## KSn3SbTe5 [R3m, no. 160]
r²SCAN+rVV10 results
formation energy: -0.4 eV/atom

## sulvanite (Cu3VS4)
r²SCAN+rVV10 results
net magnetic moment: 0.0 μB/atom

## TiCrH4 [P4/mmm, no. 123]
r2SCAN results
density: 4.13 g/cm³
energy above competing phases: -5 meV/atom
cohesive energy: 3.20 eV/atom
states at Fermi level: 0.24 per eV per atom

## HgBe2S3 [P3m1, no. 156]
GLLB-SC results
hole mass (harmonic mean over directions): 0.655 m_e

## wurtzite SiC
RPBE results
hole mass (harmonic mean over directions): 0.680 m_e
experiment: SiC (6H, P63mc): hole mass = 1 m_e (p-type, Hall measurements)

## cubic BaSnO3, at 10 gigapascals
PET-OMAD-S (machine-learned potential) results
shear modulus (Hill average): 111.1 GPa
Young's modulus (Hill average): 279.4 GPa
elastic constant C11: 357.1 GPa
elastic constant C12: 109.2 GPa
elastic constant C44: 103.3 GPa
Poisson's ratio (Hill average): 0.257
experiment: BaSnO3 (Pm-3m) at ambient pressure: Young's modulus = 244 GPa (powder, ultrasonic pulse-echo), Poisson's ratio = 0.221 (polycrystal, 95% dense, ultrasonic pulse-echo); BaSnO3 (cubic, Pm-3m) at ambient pressure: shear modulus = 99.9 GPa (ceramic, 298 K, about 95% dense)

## ZnV2MoO9 [P4/n, no. 85]
r2SCAN results
theoretical band gap: 0.3 eV

## ordered Zr0.5Hf0.5N [P-6m2, no. 187]
PBEsol results
remark: doubtful
mean Fermi velocity: 4.794 10⁵ m/s

## wurtzite AlN [P6_3mc, no. 186], at 20 gigapascals
GW (G0W0@PBE) results
theoretical smallest direct gap: 6.459 eV
experiment: AlN (wurtzite, P63mc) at ambient pressure: band gap = 6.28 eV (300 K)

## SrSiTeO6 [P312, no. 149]
HSE06 results
theoretical band gap: 5.4 eV

## MoNiP2 [P6_3/mmc, no. 194]
time-dependent LDA results
main peak of electron energy loss by TDDFT: 23.1 eV

## Li2O2 [Pnma, no. 62]
r2SCAN results
static dielectric constant: 8

## Rb2NaCrF6 [Fm-3m, no. 225]
PBE results
net magnetic moment: 0.3 μB/atom

## hexagonal close-packed Lu
PET-OMAD-S (machine-learned potential) results
elastic constant C44: 22.01 GPa
Poisson's ratio (Hill average): 0.260
longitudinal speed of sound in a polycrystal: 2.792 km/s
transverse speed of sound in a polycrystal: 1.590 km/s
elastic Debye temperature: 175.3 K
experiment: C44 = 27.34 GPa (hcp, single crystal, 198 K), Poisson's ratio = 0.261 (hcp, 300 K), longitudinal speed of sound = 2.765 km/s (293 K), transverse speed of sound = 1.574 km/s (293 K), Debye temperature = 166 K (298 K)

## CuAl [P6_3/mmc, no. 194]
PBEsol results
elastic Debye temperature: 401.9 K

## FeRhO2(OH)2 [P2_1/c, no. 14]
r2SCAN results
density: 5.73 g/cm³
energy above competing phases: 0 meV/atom
cohesive energy: 4.48 eV/atom

## SrPd2Al3 [P6/mmm, no. 191]
r2SCAN results
phonon-limited resistivity at 300 K: 19 μΩ cm

## ordered CdS0.5Se0.5 [R3m, no. 160], -2% biaxial strain parallel to (0001)
PBEsol results
lowest optical phonon at the zone centre (negative if imaginary): 34.22 cm⁻¹

## KZrSnF7 [Cmcm]
r2SCAN results
electronic permittivity: 2.43

## graphite (C) [P6_3/mmc, no. 194], nanosheet, 4L
rev-vdW-DF2 results
cleavage energy: 0.4 J/m2

## K2MgPuO6 [Fm-3m, no. 225]
r2SCAN results
density: 5.42 g/cm³
cohesive energy: 4.61 eV/atom
states at Fermi level: 0.652 per eV per atom

## LuPt2 [Imma, no. 74]
r2SCAN results
width of the hyperbolic range of photon energy: 0.00 eV
chroma C*: 4
lightness L*: 78
redness a*: -4
yellowness b*: 0.00
least plasma energy over polarisations: 3.56 eV

## Sr2NiMnO6 [R-3m, no. 166]
r2SCAN results
formation energy: -2.2 eV/atom

## argutite (GeO2), -3.6% biaxial strain parallel to (001)
CHGNet 0.3.0 (machine-learned potential) results
lowest optical phonon at the zone centre (negative if imaginary): 84.88 cm⁻¹